Computed values

compound & symmetry & case & method & result & measured \\
\hline
TeSe & P1, no. 1 & Se-site F, Wyckoff site 1a, (x, y, z) = (0.5, 0.23, 0.68), atomic chemical potentials minimizing the defect formation energy & r2SCAN+rVV10 with HSE06 band edges & formation energy at the VBM for charge state +1 0.70 eV; formation energy at the VBM for charge state 0 1.14 eV; formation energy at the VBM for charge state -1 1.68 eV & - \\
Zr11Fe4Zn9 & Cmmm, no. 65 & - & DFT-r2SCAN & Fe magnetic moment 1.68 μ_B & - \\
Au3F8 & P21/c, no. 14 & - & r2SCAN+rVV10 and HSE06 & frequency of the highest polar LO mode 635 cm^-1 & - \\
WC-type NbN & P-6m2 & - & AM05 & volume per atom 11 Å³ per atom & volume 10.44 Å³/atom (diffraction) \\